Compound & Space group & System & Method & Remark & Result & measured \\
\hline
PN2Br5 & P1, No. 1 & - & HSE06+D3(BJ) & - & effective mass of electrons 1.41 m_e & - \\
NpCoCa2O6 & P21/c, No. 14 & - & r2SCAN+U & - & hull distance 27 meV per atom; theoretical density 6.19 g/cc & - \\
Cd2Sn2SbP3 & C2 & O on Sb's site, in the growth that favours it most & r2SCAN+rVV10 with HSE06 band edges & - & formation energy (charge +1, Fermi level at VBM) 1.44 eV; formation energy (charge 0, Fermi level at VBM) 2.16 eV; formation energy (charge -1, Fermi level at VBM) 2.63 eV; formation energy (charge -2, Fermi level at VBM) 4.20 eV & - \\
L12 Pd3Fe & - & Ag substitutional on Pd (Ag(Pd)), 1 out of 24 & PBEsol+DMFT & - & largest local d moment surviving at long times in the paramagnet 2.986 μB; largest instantaneous d-electron local moment 3.095 μB & - \\
V2Ta Laves phase & Fd-3m, No. 227 & - & optB88-vdW & - & theoretical electronic band gap 0.00 eV & band gap 0 eV (C-15, a metal, no gap) \\
GaRuBa2O6 & Fm-3m, No. 225 & - & DFT-r2SCAN & not the ground state & effective mass of electrons 1.16 m_e & - \\
AgPd2Sr2 & Immm, No. 71 & - & DFT-r2SCAN & - & bare Drude plasma energy 4.26 eV; smallest principal Drude plasma energy ħω_p 3.69 eV; energy of the lowest plasmon mode 6.46 eV; −ε1/ε2 at 633 nm 0.10; fraction of incident sunlight absorbed by an opaque specimen 48 %; visible light transmittance of a 10 nm film 40 % & - \\
orthorhombic MgSiN2 & - & - & DFT-r2SCAN & - & orientation-averaged linear expansion coefficient α(300 K) 4.0 ppm/K; mean coefficient of linear thermal expansion from 300 to 1000 K 5.8 ppm/K; coefficient of thermal expansion at room temperature in the full quasiharmonic approximation 4.0 ppm/K; Grüneisen parameter γ at room temperature 0.91; (∂P/∂T)_V at room temperature 2.1 MPa/K; zero-point volume expansion 0.85 % of volume & linear thermal expansion coefficient 3.82 10⁻⁶/K (polycrystal, 300 K) \\
Ir9NiCr2 & P4/mmm, No. 123 & - & DFT-r2SCAN & - & K0 312 GPa & - \\
Al4Rh5Ni & P4/mmm, No. 123 & - & DFT-r2SCAN & - & Ni 3d PDOS at EF (states/eV/Ni atom) 0.95; Rh 4d PDOS at EF (states/eV/Rh atom) 0.33; Al 3p PDOS at EF (states/eV/Al atom) 0.086 & - \\
In2AgMg5 & Imm2, No. 44 & - & DFT-r2SCAN & - & ħω_p 6.42 eV; Fermi velocity vF (rms) 10.7 ×10⁵ m/s; ρλ 13.2 ×10⁻¹⁶ Ω m²; ωp,min 5.43 eV; maximum plasma frequency 7.02 eV; ρλ along the most favorable axis 11.6 ×10⁻¹⁶ Ω m² & - \\
TiS2I2 & C2/m, No. 12 & atomically thin sheet, 1L & DFT (LDA) & - & surface electron affinity χ 5.25 eV & - \\
InZrAg2 & Fm-3m, No. 225 & - & DFT-r2SCAN & - & spectral reflectance R(λ) at 450 nm 41 %; spectral reflectance R(λ) at 550 nm 43 %; spectral reflectance R(λ) at 633 nm 45 %; spectral reflectance R(λ) at 650 nm 47 % & - \\
Sn2AgMgSr & I-4m2, No. 119 & -3% uniaxial deformation along [001] & DFT-HSE06 & - & softest optical mode frequency at q = 0 (negative if unstable) 36.04 cm-1 & - \\
Ti3Al0.5Si0.5C2 & P63/mmc, No. 194 & random solid solution & DFT-r2SCAN & - & mixing energy -0.8 meV per atom; alloy interaction parameter -0.018 eV per shared site; theoretical density 4.39 g/cc; relative volume deviation from Vegard's law -0.2 % & - \\
Na2Al2OSe3 & C2 & - & DFT-r2SCAN & - & average distance from the Al site to its first coordination shell 1.759 Å & - \\
GaIn2Ba5 & Pbam, No. 55 & - & DFT-r2SCAN & - & E_form -0.38 eV atom⁻¹ & - \\
Bi4Hf & P4/mcc, No. 124 & - & r2SCAN+rVV10 & - & DOS at the Fermi level (SOC included) 0.61 per eV per atom & - \\
Li2Cu3Se4O14 & C2/c, No. 15 & temp. 600 K & DFT-r2SCAN & - & median mean free path of heat carriers 12 nm; median group velocity of heat-carrying phonons 2.0 km s⁻¹; median relaxation time of heat-carrying phonons 5.6 ps & - \\
Ga5InCu & P4/mmm, No. 123 & - & DFT-r2SCAN & - & ⟨q_Bader⟩(Cu) -0.36 e; ⟨q_Bader⟩(In) 0.23 e; ⟨q_Bader⟩(Ga) 0.03 e & - \\
Tl3BeCl5 & I4/mcm & - & r2SCAN+rVV10 & - & effective mass of electrons 0.70 m_e & - \\
NiFe3 & P63/mmc, No. 194 & at p = 8 GPa & DFT-PBEsol & - & net spin moment 0.72 μB per atom & - \\
PbBiSbTe4 & P21/m & - & DFT-HSE06 & - & theoretical electronic band gap 0.81 eV & - \\
Re(0001) coating on β-gallia-structured Al2O3(100) & - & - & r2SCAN+rVV10 with HSE06 band edges & - & electron injection barrier 2.60 eV & - \\
PdTa2 & I4/mmm, No. 139 & - & EAM (force field) & doubtful: it relaxed to a cell whose proportions differ from the given one's by over 8% & softest optical mode frequency at q = 0 (negative if unstable) 71.00 cm-1 & - \\
Ga3Ni12Mo & P4/mmm, No. 123 & - & r2SCAN + SOC & - & spin magnetization μ₀M 0.08 T & - \\
SiCl4 & I-43m, No. 217 & - & PET-OMat-S+D3(BJ) (machine-learned potential) & - & volume 33.5 Å³/atom & - \\
AlPt2CeSi & P4/nmm, No. 129 & - & DFT-r2SCAN & - & net spin moment 0.00 μB per atom & - \\
columbite-type V2MgO6 & - & Mo substitutional on vanadium (Mo(V)) & r2SCAN with HSE06 band edges & further charges may be stable & (1+/0) level relative to the valence band maximum 2.64 eV; (1+/0) level's depth below the conduction band minimum 0.92 eV & - \\
In2Au3P5 & R3m & - & MACE-MPA-0 (machine-learned potential) & - & elastic modulus C44 7.66 GPa; VRH Poisson's ratio 0.403; aggregate compressional wave velocity VP 3.363 km s⁻¹; shear sound speed (polycrystalline) 1.357 km s⁻¹; elastic Debye temperature θD 160.0 K & - \\
Bi3TlO4Cl2 & Amm2, No. 38 & - & r2SCAN+rVV10 & - & effective mass of electrons 0.37 m_e & - \\
R-3m PtCoO2(0001) on P63/mmc Li3As(0001) & - & - & r2SCAN+rVV10 & - & shortest interfacial contact distance 1.87 Å; interface dipole potential step ΔV 4.64 eV & - \\